{"formula": "Rh₃MgIn₂", "sg": "No. 164", "xc": "PET-OMAD-S (machine-learned potential)", "directionally averaged linear coefficient of thermal expansion (CTE) at 300 K [ppm/°C]": 10.55, "Grüneisen constant γ at 300 K": 1.934, "heat capacity at 300 K under constant pressure [J/(mol K)]": 143.52, "entropy (298.15 K) [J/(mol K)]": 197.34}
{"formula": "Co₂AlSi₃", "sg": "No. 224", "xc": "PET-OMAD-S (machine-learned potential)", "directionally averaged linear coefficient of thermal expansion (CTE) at 300 K [ppm/°C]": 14.71, "Grüneisen constant γ at 300 K": 2.526, "heat capacity at 300 K under constant pressure [J/(mol K)]": 132.72, "entropy (298.15 K) [J/(mol K)]": 126.24}
{"formula": "SnPb₃", "sg": "No. 221", "xc": "GGA-PBEsol", "directionally averaged linear coefficient of thermal expansion (CTE) at 300 K [ppm/°C]": 23.40, "Grüneisen constant γ at 300 K": 2.430, "heat capacity at 300 K under constant pressure [J/(mol K)]": 105.72, "entropy (298.15 K) [J/(mol K)]": 244.24}
{"formula": "Ca₃InPd₄", "sg": "No. 229", "xc": "GGA-PBEsol", "directionally averaged linear coefficient of thermal expansion (CTE) at 300 K [ppm/°C]": 19.73, "Grüneisen constant γ at 300 K": 2.246, "heat capacity at 300 K under constant pressure [J/(mol K)]": 202.40, "entropy (298.15 K) [J/(mol K)]": 333.76}
{"formula": "SrLaCu₄Si₄", "sg": "No. 65", "xc": "GGA-PBEsol", "directionally averaged linear coefficient of thermal expansion (CTE) at 300 K [ppm/°C]": 12.00, "Grüneisen constant γ at 300 K": 1.666, "heat capacity at 300 K under constant pressure [J/(mol K)]": 235.4, "entropy (298.15 K) [J/(mol K)]": 301.7}
{"formula": "rock-salt RbCl", "xc": "PET-OMAD-S (machine-learned potential)", "directionally averaged linear coefficient of thermal expansion (CTE) at 300 K [ppm/°C]": 37.38, "Grüneisen constant γ at 300 K": 1.563, "heat capacity at 300 K under constant pressure [J/(mol K)]": 51.60, "entropy (298.15 K) [J/(mol K)]": 95.84, "expt.": "linear thermal expansion coefficient = 36 10⁻⁶/K (293 K), Grüneisen parameter = 1.549 (rock salt, 300 K), heat capacity = 52.3 J/(mol K) (298.15 K), standard entropy = 96 J/(mol K) (cubic, 298 K)"}
{"formula": "face-centered cubic Ru", "xc": "GGA-PBEsol", "directionally averaged linear coefficient of thermal expansion (CTE) at 300 K [ppm/°C]": 7.484, "Grüneisen constant γ at 300 K": 2.569, "heat capacity at 300 K under constant pressure [J/(mol K)]": 24.66, "entropy (298.15 K) [J/(mol K)]": 31.07, "expt.": "Ru (P63/mmc): linear thermal expansion coefficient = 6.4 10⁻⁶/K (298 K); Ru (hcp, P63/mmc): heat capacity = 24.2 J/(mol K) (293 K), standard entropy = 28.9 J/(mol K) (298 K)"}
{"formula": "c-BN", "xc": "GGA-PBEsol", "directionally averaged linear coefficient of thermal expansion (CTE) at 300 K [ppm/°C]": 1.628, "Grüneisen constant γ at 300 K": 0.826, "heat capacity at 300 K under constant pressure [J/(mol K)]": 16.228, "entropy (298.15 K) [J/(mol K)]": 6.626, "expt.": "linear thermal expansion coefficient = 4.8 10⁻⁶/K (zincblende, 294 to 773 K), heat capacity = 15.97 J/(mol K) (cubic (zincblende), 300 K); BN (phase not stated): standard entropy = 14.81 J/(mol K) (298.15 K)"}
{"formula": "MgBeSe₂", "sg": "No. 115", "xc": "PET-OMAD-S (machine-learned potential)", "directionally averaged linear coefficient of thermal expansion (CTE) at 300 K [ppm/°C]": 7.657, "Grüneisen constant γ at 300 K": 0.785, "heat capacity at 300 K under constant pressure [J/(mol K)]": 87.36, "entropy (298.15 K) [J/(mol K)]": 110.72}
{"formula": "AlInSi₂O₇", "sg": "No. 5", "xc": "r²SCAN", "directionally averaged linear coefficient of thermal expansion (CTE) at 300 K [ppm/°C]": 3.257, "Grüneisen constant γ at 300 K": 0.704, "heat capacity at 300 K under constant pressure [J/(mol K)]": 177.2, "entropy (298.15 K) [J/(mol K)]": 159.1}
{"formula": "LaAl", "sg": "Pm-3m", "xc": "GGA-PBEsol", "directionally averaged linear coefficient of thermal expansion (CTE) at 300 K [ppm/°C]": 10.18, "Grüneisen constant γ at 300 K": 1.108, "heat capacity at 300 K under constant pressure [J/(mol K)]": 48.64, "entropy (298.15 K) [J/(mol K)]": 77.68}
{"formula": "Y₂TaNbO₈", "sg": "No. 5", "xc": "PET-OMAD-S (machine-learned potential)", "directionally averaged linear coefficient of thermal expansion (CTE) at 300 K [ppm/°C]": 7.761, "Grüneisen constant γ at 300 K": 1.357, "heat capacity at 300 K under constant pressure [J/(mol K)]": 231.6, "entropy (298.15 K) [J/(mol K)]": 229.3}
{"formula": "Hf₃ZrC₄", "sg": "No. 221", "xc": "PET-OMAD-S (machine-learned potential)", "directionally averaged linear coefficient of thermal expansion (CTE) at 300 K [ppm/°C]": 6.201, "Grüneisen constant γ at 300 K": 1.615, "heat capacity at 300 K under constant pressure [J/(mol K)]": 154.48, "entropy (298.15 K) [J/(mol K)]": 159.36}
{"formula": "NbAs", "sg": "No. 109", "xc": "r²SCAN", "directionally averaged linear coefficient of thermal expansion (CTE) at 300 K [ppm/°C]": 6.353, "Grüneisen constant γ at 300 K": 1.504, "heat capacity at 300 K under constant pressure [J/(mol K)]": 46.16, "entropy (298.15 K) [J/(mol K)]": 54.78, "expt.": "heat capacity = 46.08 J/(mol K) (Weyl semimetal phase, single crystal, 300 K, thermal relaxation calorimetry)"}
{"formula": "AlH₃", "sg": "No. 167", "xc": "r²SCAN", "directionally averaged linear coefficient of thermal expansion (CTE) at 300 K [ppm/°C]": 8.464, "linear thermal expansivity normal to the c-axis at 300 K [ppm/°C]": 11.48, "c-axis coefficient of thermal expansion (CTE) at 300 K [ppm/°C]": 2.440, "Grüneisen constant γ at 300 K": 0.476, "heat capacity at 300 K under constant pressure [J/(mol K)]": 38.192, "entropy (298.15 K) [J/(mol K)]": 28.140, "expt.": "heat capacity = 41.16 J/(mol K) (298.15 K, low-temperature calorimetry), standard entropy = 30 J/(mol K) (298.15 K, evaluated compilation)"}
{"formula": "KLaTe₂", "sg": "No. 166", "xc": "GGA-PBEsol", "directionally averaged linear coefficient of thermal expansion (CTE) at 300 K [ppm/°C]": 18.42, "Grüneisen constant γ at 300 K": 1.359, "heat capacity at 300 K under constant pressure [J/(mol K)]": 100.16, "entropy (298.15 K) [J/(mol K)]": 187.08}